DFT results

[PBEsol] hexagonal ZrAuGa in No. 187: C33 = 156.9 GPa, C44 = 81.47 GPa, Hill-averaged Poisson ratio = 0.299, polycrystalline longitudinal sound velocity = 4.578 km/s, isotropic aggregate V_S = 2.452 km/s, Θ_D (elastic) = 310.1 K
[PBEsol] tetragonal Ti4Cr in No. 87: C33 = 237.3 GPa, C44 = 34.40 GPa, Hill-averaged Poisson ratio = 0.356, polycrystalline longitudinal sound velocity = 5.841 km/s, isotropic aggregate V_S = 2.759 km/s, Θ_D (elastic) = 371.6 K
[optB88-vdW] cubic barium zirconium oxide in No. 221: C33 = 308 GPa, C44 = 86.6 GPa, C66 = 86.6 GPa
[r2SCAN] manganese(II) aluminate spinel in No. 227: C33 = 277 GPa, C44 = 106 GPa, C66 = 106 GPa; vs measured: C44 124.9 GPa (single crystal, Brillouin scattering)
[HSEsol] L12 Cu3Au in No. 221: C33 = 189 GPa, C44 = 77.0 GPa, C66 = 77.0 GPa; vs measured: C44 66.3 GPa (fcc, single crystal, ordered)
[PBEsol] tetragonal Ag3GeS4 in No. 121: C33 = 84.03 GPa, C44 = 21.35 GPa, Hill-averaged Poisson ratio = 0.398, polycrystalline longitudinal sound velocity = 4.215 km/s, isotropic aggregate V_S = 1.734 km/s, Θ_D (elastic) = 209.8 K